Formula, Symmetry, Case, Method, Remark, Result, experiment
Ta2FeB2, #127, -, DFT-r2SCAN, -, film strain on (001) diamond for the best lattice match with symmetry preserved 14.4 %; smallest supercell area lattice-matched to diamond(001) within 2% 120 Å²; epitaxial strain on diamond (001) (best simple symmetry-preserving lattice match) 14.4 %; epitaxial strain on diamond(001) (best simple lattice match) 14.4 %, -
Na3MoO4Cl, #129, -, DFT-r2SCAN, -, effective mass of holes in the a–b plane 43 m₀; m_h* along c 8.3 m₀, -
SrCa2F6, #162, -, DFT (LDA), -, static ε_r 10.1, -
Tl2Rh2US6, #12, -, DFT-r2SCAN, -, magnitude of the U spin magnetic moment with spin-orbit coupling 1.51 μB, -
nickeline (NiAs), P63/mmc, +1.5% biaxial strain in the (10-10) plane, DFT-r2SCAN, without LO-TO splitting, highest Γ-point phonon frequency 268 cm⁻¹, -
GaN–a-Si0.6B0.4O1.8 interface, -, -, r²SCAN with hybrid band edges, a learned potential made the glass, VBO (hole barrier) 2.508 eV, -
Mo2O2(PO4)(P2O7), #2, -, r²SCAN+U, -, 4d-projected electron count per Mo site in the occupied bands 3.4; occupied Mo 4d band center relative to the valence band maximum -5.19 eV; 3p-projected electron count per P site in the occupied bands 1.0; occupied P 3p band center relative to the valence band maximum -6.48 eV; 2p-projected electron count per O site in the occupied bands 4.9; occupied O 2p band center relative to the valence band maximum -4.09 eV, -
CuMnO2, #12, -, "r²SCAN+D3, Reuss's bound, as under hydrostatic pressure", -, B_0 117 GPa, "bulk modulus 116 GPa (monoclinic distorted delafossite, powder, synchrotron XRD in diamond anvil cell)"